Calculated properties

Formula, Symmetry, Case, Functional, Cell volume per atom [Å³/atom], observed
Li4I3Cl, Pm-3m, -, PET-OMAD-S (machine-learned potential), 23.7, -
La4Ti3O9S3, "P4/nmm, tetragonal", -, r²SCANh, 15.8, -
Sc2GaAlN4, "R3m, rhombohedral", -, PBE, 10.3, -
titanium mononitride (TiN), -, -, RPBE, 9.8, volume 9.49 Å³/atom (diffraction)
rock-salt magnesium sulphide, "Fm-3m, cubic", +2% biaxial strain in the (001) plane, MS2, 18.0, unstrained MgS (Fm-3m): volume 17.61 Å³/atom (diffraction)
zinc-blende ZnS, F-43m, -2% biaxial strain in the (001) plane, MACE-MPA-0 (machine-learned potential), 19.9, unstrained ZnS (F-43m): volume 19.78 Å³/atom (diffraction)
SrCa2UN4, "Fmm2, orthorhombic", -, r2SCAN, 15.7, -
TiWRuCu, "P4mm, tetragonal", -, MACE-MPA-0 (machine-learned potential), 14.4, -
IrNbO2Cl4, "C2/m, monoclinic", -, r²SCAN+rVV10, 20.5, -
TiSnSi2O8, P3, -, PBEsol, 19.4, -
NaSr2LaTe4, "P2/m, monoclinic", -, r2SCAN, 36.1, -
boron phosphide (BP), "P6_3/mmc, hexagonal", -, PBE+D3, 10.1, BP (F-43m): volume 11.68 Å³/atom (diffraction)
LaCoSi2, "Cmcm, orthorhombic", -, r2SCAN, 17.9, -
NiAs-type palladium antimonide, -, -, PET-OMAD-S (machine-learned potential), 20.2, volume 20.10 Å³/atom (diffraction)
rutile germania, -, started as rutile, PBEsol, 9.4, volume 9.23 Å³/atom (diffraction)
SrBiO3, "R3, rhombohedral", -, r2SCAN, 15.8, SrBiO3 (P21/c): volume 15.38 Å³/atom (diffraction)
TaGa3, I4/mmm, -, r2SCAN, 15.6, volume 16.05 Å³/atom (diffraction)
CoCuBe2, "Fm-3m, cubic", -, r2SCAN, 9.1, -
Cs2Au2BeAs2, "C2/m, monoclinic", -, r2SCAN, 35.2, -
palladium ditelluride (PdTe2), "P-3m1, trigonal", at 2 GPa, SevenNet-0 (machine-learned potential), 24.7, "PdTe2 (P-3m1) at ambient pressure: volume 23.90 Å³/atom (113 K, diffraction)"
Li2AgSn, "F-43m, cubic", -, r2SCAN, 17.6, volume 17.58 Å³/atom (diffraction)
full-Heusler HfNi2Sn, -, -, LDA, 14.3, volume 15.19 Å³/atom (diffraction)
RbLaHf2O6, "Pmc2_1, orthorhombic", -, r2SCAN, 14.0, -
AlB2-type ScB2, P6/mmm, -, r2SCAN, 10.1, volume 10.08 Å³/atom (diffraction)
Al3O3(PO4), R3m, -, PBE, 10.4, -
HgBr2, R-3m, -, PET-OMAD-S+D3(BJ) (machine-learned potential), 27.3, HgBr2 (Cmc21): volume 32.73 Å³/atom (diffraction)
CsScO2, "P2_1/m, monoclinic", -, r2SCAN, 21.6, -
KPHF5, "P4/nmm, tetragonal", -, r2SCAN, 14.9, -
Al(HF2)F2, "R3, rhombohedral", -, r2SCAN, 12.6, -
bismuth sodium titanate (NaBiTi2O6), "C2/m, monoclinic", -1% biaxial strain in the (100) plane, PBE, 15.6, -
BaAlGeH, "P3m1, trigonal", -, PBEsol, 20.6, "volume 21.32 Å³/atom (300 K, diffraction)"
ZnInGaSe4, "I-4, tetragonal", -, LDA, 23.9, -